Within G0W0 and the Bethe-Salpeter equation, for the lowest exciton, which may be dark or indirect, LaSbS2Br2 [P21/c] (on the r2SCAN+rVV10 structure) is found to have a calculated Eg^opt of 3.12 eV.

Within G0W0 and the Bethe-Salpeter equation, for the lowest exciton, which may be dark or indirect, TbScO3 [Pnma] (geometry optimized with r2SCAN) (remark: 4f levels left out) is found to have a calculated Eg^opt of 6.42 eV. Experiment gives TbScO3 (Pnma) a band gap of 5.61 eV (film, ellipsometry).